[r2SCAN meta-GGA] orthorhombic Cu₂GeS₃ (No. 44), Cu/Ge site exchange, charge: 0: energy required to interchange two atoms on nearby lattice sites = 1.58 eV
[r2SCAN meta-GGA] trigonal Ti₉O₂N₄ (No. 165), (011̄3) slab: workfunction = 3.2 eV
[r2SCAN meta-GGA] GaAs: ε∞ (r2SCAN) = 11.64 [lab value: electronic permittivity 10.9 (cubic)]
[rigid-ion Morse (force field)] rutile-type SiO₂: volume per atom = 8 Å³ per atom [lab value: volume 7.75 Å³/atom (diffraction)]
[r2SCAN meta-GGA] orthorhombic TiGeSi₂O₈ (No. 71): ε(0) = 20
[r2SCAN meta-GGA] Sc3Cu4Ga2 (C2/m): Sc 3d partial density of states at the Fermi level per eV per Sc atom = 0.71, Cu 3d partial density of states at the Fermi level per eV per Cu atom = 0.10, Ga 4s partial density of states at the Fermi level per eV per Ga atom = 0.021, Ga 4p partial density of states at the Fermi level per eV per Ga atom = 0.48
[r²SCAN + SOC] orthorhombic K₃AlSb₂ (No. 72): magnitude of the valence-band spin splitting = 0.00 meV, valence-band linear Rashba/Dresselhaus spin-splitting coefficient = 0.00 eV Å, conduction-band spin splitting = 0.00 meV, spin-splitting coefficient α for conduction electrons = 0.00 eV Å
[r²SCAN+rVV10] monoclinic Ge₂BiSc₃Te₈ (No. 6), +0.5% uniaxial strain parallel to [010]: maximum distance from Te to its first-shell neighbors = 3.362 Å, strain averaged over the two transverse directions = -0.144 %